DFT results

compound & symmetry & case & functional & remark & result & measured \\
\hline
ilmenite-type MgSiO$_{3}$ & - & +1.5% axial strain in the [1$\bar{1}$00] direction & PBEsol & - & V/N 9 Å³/atom & unstrained MgSiO3 (R-3): volume 8.75 Å³/atom (diffraction) \\
ilmenite-type ZnSnO$_{3}$ & R$\bar{3}$ & XPS Zn 2p signal, reference: zinc, in space group 194 & r²SCAN & - & core-level-to-VBM binding energy difference 1019.43 eV; XPS chemical shift -2.37 eV; ΔBE (initial-state contribution) -4.61 eV; screening contribution to ΔE$_{B}$ 2.24 eV & - \\
Tm$_{3}$As$_{2}$S$_{3}$ & I4/mmm & - & r2SCAN+rVV10 & - & photon-energy span of the hyperbolic band 1.65 eV; C*$_{ab}$ 20; lightness L* 63; CIE a* 11; color coordinate b* 17; minimum plasma energy over polarizations 0.59 eV & - \\
half-Heusler HfCoSb & - & - & MS2 & - & heat of formation -0.6 eV per atom & - \\
Fe3SnGe & R-3m & spins parallel & PBEsol & - & a 5.022 angstrom; c 19.79 angstrom; theoretical density 8.269 g cm⁻³; ⟨d$_{NN}$⟩ 2.508 angstrom & - \\
Zn$_{3}$Y$_{2}$O$_{6}$ & R3m & - & MACE-MPA-0 (machine-learned potential) & - & V/N 14 Å³/atom & - \\
(001) Be$_{2}$SnSiAs$_{4}$ surface & I$\bar{4}$ & terminated by a half-occupied layer of BeSn over 2 As, from the bulk band edges & r²SCAN & - & surface EA 3.8 eV & - \\
GaHf$_{3}$N$_{2}$ & R3m & - & r²SCAN & - & magnetic moment 0.0 μB/atom & - \\
Cd(C$_{4}$H$_{3}$O$_{2}$N$_{2}$)Cl·H$_{2}$O & P2$_{1}$/c & - & r2SCAN+rVV10 & - & heat of formation -0.7 eV per atom & - \\
C$_{10}$H$_{10}$Cl$_{2}$CuN$_{2}$ & P2$_{1}$/c & - & r2SCAN+rVV10 & - & distance to the convex hull 238 meV atom⁻¹; E$_{coh}$ per atom 4.80 eV per atom; theoretical density 1.83 g cm⁻³ & - \\
Lu$_{2}$AsTe & R$\bar{3}$m & - & PBEsol & - & N(E) within ~0.2 eV of E$_{F}$ 0.342 states/eV per atom; avg. Fermi velocity v$_{F}$ 6.617 10⁵ m/s; isotropic shear modulus μ (Hill approximation) 48.39 GPa; aggregate Young's modulus Y (VRH) 120.4 GPa; elastic stiffness coefficient c$_{11}$ 140.6 GPa; elastic stiffness coefficient c$_{12}$ 38.40 GPa & - \\
Pmmn Cu3Ge(001) on C2/m PaOBr3(10-1) & - & - & r2SCAN+rVV10 & this method failed a lab check: work of separation & ideal work of separation 0.26 J/m² & - \\
(100) spinel Hf$_{3}$N$_{4}$ surface & - & - & r²SCAN & may be polar & surface energy 2.4 J/m² & - \\
Mn$_{2}$CoZn & P4mm & - & r²SCAN & - & ħω_p (intraband, unscreened) 4.14 eV; smallest principal Drude plasma energy ħω_p 3.71 eV; lowest plasmon excitation energy 13.85 eV; α$_{s}$ (opaque sample) 46 %; visible transmittance T$_{vis}$ at a film thickness of 10 nm 21 %; hyperbolic bandwidth 0.00 eV & - \\
LaYPdAg & Amm2 & - & r²SCAN & - & density of states at the Fermi level 0.68 per eV per atom & - \\
(10$\bar{1}$1) MgFe$_{6}$Ge$_{6}$ surface & P6/mmm & 7.5 Å thick & PBEsol & - & magnetic moment 0.7 μB/atom & - \\
BeP$_{2}$ & P4$_{1}$2$_{1}$2 & - & r²SCAN & - & heat of formation -0.4 eV per atom & - \\
Y$_{2}$S$_{2}$Te & Immm & - & LDA & - & V/N 28 Å³/atom & - \\
SrMoO3 & C2/m & - & r2SCAN+U shifted to the HSE06 gap & - & absorption threshold for vertical transitions at α = 10 μm⁻¹ 1.38 eV; ideal solar conversion efficiency of a 0.5 micron thick PV cell without phonon-assisted absorption 27.1 % & - \\
cubic AlP(100) grown on tetragonal ZnSiAs$_{2}$(100), lattice match 3 & - & - & r2SCAN+rVV10 & not checked against measurements & VBO (AlP relative to ZnSiAs$_{2}$) -0.93 eV; CBO (AlP relative to ZnSiAs$_{2}$) -0.38 eV & - \\
PdTiTe$_{2}$ & P2$_{1}$/c & - & r2SCAN+rVV10 & - & heat of formation -0.7 eV per atom & - \\
VCu$_{2}$ & Immm & - & MACE-MPA-0 (machine-learned potential) & - & V/N 12 Å³/atom & - \\
RhGeTe3 & R-3 & Br on Te's site & r2SCAN+rVV10 with HSE06 band edges & - & (+1/-1) level relative to the valence band maximum 0.40 eV; (+1/-1) level's depth below the conduction band minimum 0.19 eV & - \\
TiW$_{5}$Si$_{4}$ & P4/mmm & - & MACE-MPA-0 (machine-learned potential) & - & heat of formation 0.0 eV per atom & - \\